Calculated properties

Na2PaU2S6 (space group C2/m, no. 12) by r²SCAN+rVV10 -> number of electrons in occupied 3p states per S atom 4.6, normalized first moment of the occupied S 3p projected density of states about the VBM -3.76 eV
ordered Mg0.5Zn0.5S0.875Se0.125 (space group P3m1, no. 156) by r²SCAN+SOC -> computed bandgap energy 2.50 eV
Ba2YTaO6 (space group Fm-3m), electrons by HSE06+SOC -> (S²σ/τ)_max at T = 300 K subject to abs(S) ≥ 100 μV/K 15 ×10¹⁰ W/(m K² s)
beta-Ga2O3, Cl–Be complex (Cl_O–Be_Ga) by PBE0 -> (+2/+1) thermodynamic transition level above the valence band edge 0.73 eV, (+1/0) thermodynamic transition level above the valence band edge 0.94 eV
AgGaGeSeS3 (space group P1, no. 1), at the lattice parameters of NaGaGeSeS3 by r2SCAN -> lowest Γ-point phonon frequency excluding acoustic modes (imaginary reported as negative) 40.69 cm-1, relative permittivity ε_r (electronic contribution, averaged over directions) 5.867, zero-frequency electronic refractive index (directional average) 2.422
yttrium antimonide deposited on boron phosphide (110) by r2SCAN -> specific interfacial energy 1.69 J/m2
AgInO(AsO4) (space group P-1, no. 2) by r²SCAN+rVV10 -> computed bandgap energy 0.00 eV
KSmS2(0001) on MgTe2O5(010) by r²SCAN+rVV10 -> W_sep 0.229 J/m2, smallest cross-interface atomic separation 2.69 Å, interface dipole potential step ΔV -1.21 eV
FeAuZn6 (space group P4/mmm, no. 123) by r2SCAN -> partial DOS of Fe 3d states at E_F per eV and Fe atom 1.00, partial DOS of Au 5d states at E_F per eV and Au atom 0.092, partial DOS of Zn 3d states at E_F per eV and Zn atom 0.009
Imma BaAg2(011) on I-42m Zr3GeO8(101) by r²SCAN+rVV10 -> smallest cross-interface atomic separation 2.55 Å, interface dipole potential step ΔV -0.52 eV
Mg2HgSe3 (space group Cc, no. 9), La-for-Hg substitution by r²SCAN+rVV10 with HSE06 band edges (remark: further charges may be stable) -> number of unpaired electrons in the +1 charge state 0.00, number of unpaired electrons in the 0 charge state 1
Ca3Pm2UN6 (space group C2/m, no. 12) by r2SCAN -> density-of-states mass of conduction electrons 5.3 m₀, conduction band effective density of states N_c at 300 K 3.1e+20 cm⁻³, energy offset of the second conduction band from the first 0.24 eV, effective mass (holes) 3.9 m₀, DOS effective mass m*_DOS (holes) 7.4 m₀, effective density of states for holes at T = 300 K 5.1e+20 cm⁻³
C13H10N4S5 (space group C2, no. 5), under 1 GPa pressure by PET-OMat-S+D3(BJ) (machine-learned potential) (remark: without LO-TO splitting) -> highest phonon wavenumber at q = 0 (without LO–TO splitting) 3182 cm-1
Ba3H5I (space group Cmcm) by r2SCAN -> c-axis electron effective mass 0.54 m₀, effective mass of electrons along the crystallographic b axis 0.58 m₀, electron mass parallel to the a-axis 0.58 m₀
Al3B3P4As2 (space group Cm, no. 8) by DD-RSH-CAM+SOC -> computed largest energy gap near the Fermi level 1.220 eV, computed HOMO-LUMO gap 1.220 eV
Y2O2(SO4) (space group I-42m, no. 121) by r2SCAN -> hull distance 61 meV per atom, cohesive energy (E_coh) 6.03 eV/atom, D_calc 4.45 g/cm3
Cm6TeO12 (space group R-3, no. 148) by r2SCAN -> number of electrons in occupied 5p states per Te atom 1.3, normalized first moment of the occupied Te 5p projected density of states about the VBM -6.44 eV, number of electrons in occupied 2p states per O atom 4.9, normalized first moment of the occupied O 2p projected density of states about the VBM -3.24 eV
LaPtTe (space group P-6m2, no. 187) by PBEsol -> single-crystal elastic constant C13 58.52 GPa, single-crystal elastic constant C33 108.5 GPa, single-crystal elastic constant C44 47.81 GPa, isotropically averaged Drude plasma energy 3.568 eV, ħω_p,ab 2.995 eV, Drude ħω_p (c-axis component) 4.502 eV
Y3Mg2Pd3In (space group Amm2, no. 38) by r2SCAN -> N(E_F) 0.67 per eV per atom
LiNpBe2H8 (space group P-3m1, no. 164) by r2SCAN -> unsigned on-site spin magnetic moment (Np, w/ SOC) 3.15 μ_B, total m_s (with SOC) 3.89 μB per formula unit
Ti2AlC MAX phase, T/K = 600 by r2SCAN (remark: metallic, and in good metals electrons carry most of the heat; by r2SCAN, their part is 65 W/(m K) at 300 K; the lattice part leaves out scattering by electrons, so may be too high) -> κ_L 13 W/m·K, lattice thermal conductivity κ_pure of isotopically pure material 13 W/m·K, phonon thermal conductivity for a grain size of 100 nm 9.6 W/m·K, lattice component of thermal diffusivity 4.6 mm²/s, isochoric volumetric heat capacity 2.78 MJ/(m³ K), heat-capacity-weighted anharmonic linewidth-to-frequency ratio in percent 1.1
Ni3Sn (space group P63/mmc) by OFR2 -> total magnetic moment per atom 0.00 μ_B/atom
Sc11Ir4 (space group Fm-3m) by r2SCAN -> D(E_F) with spin-orbit interaction 0.80 per eV per atom, cohesive energy including spin-orbit coupling 5.39 eV/atom
Bi3ScSe6 (space group P21/m, no. 11), hole carriers by r²SCAN+SOC (remark: The undoped crystal's own electrons and holes change the coefficient by 10 μV/K or more up to 10¹⁹ per cm³ at 600 K and up to 10²⁰ at 900 K, and the second set's often at heavier doping and lower temperature too. Those values, of which some even have their sign reversed, hang on the gap, and on giving electrons and holes the same relaxation time. r2SCAN usually makes a gap too narrow. HSE06 gives these bands a gap of 0.56 eV) -> thermopower at 600 K for a doping level of 1e+18 cm⁻³ -47 μV K⁻¹, thermopower at 600 K for a doping level of 1e+19 cm⁻³ 305 μV K⁻¹, thermopower at 600 K for a doping level of 1e+20 cm⁻³ 186 μV K⁻¹, thermopower at 600 K for a doping level of 1e+21 cm⁻³ 67 μV K⁻¹
Hf2ZrPb3 (space group Cmmm, no. 65) by AM05 -> electronic DOS in a window of about ±0.2 eV centered on the Fermi energy 0.455 states/eV per atom
CoSbSe (space group P2/m, no. 10) by r2SCAN -> total m_s (with SOC) 0.23 μB per formula unit
BiCrF5 (space group C2/c, no. 15) by r²SCAN+U -> MFA critical temperature T_c 5.8 K, Curie–Weiss θ -7.0 K
Mg2Mo3O8 (space group P63mc) by r2SCAN -> r2SCAN-calculated ε_inf 5.52
C8H4Cl2CuN2S4 (space group C2/m) by HSE06 -> computed minimum direct band gap 0.95 eV
SnHf2SSe5 (space group Cm) by HSE06+D3(BJ) -> computed minimum direct band gap 1.755 eV
CoAu7Bi4Sb12 (space group R-3), (10-14) surface, no spin by r2SCAN (remark: perhaps lowered by a distortion) -> surface formation energy 0.50 J/m2
Sr16Co2Fe6Mo8O45 (space group P1, no. 1) by r²SCAN+U (remark: One compound that might be among its lowest competing phases, Sr20CoFe9Mo10O60 (from the Materials Project, space group P-1, with 200 atoms in its primitive cell), went uncalculated, so the energy above the hull may be too low) -> hull distance 64 meV per atom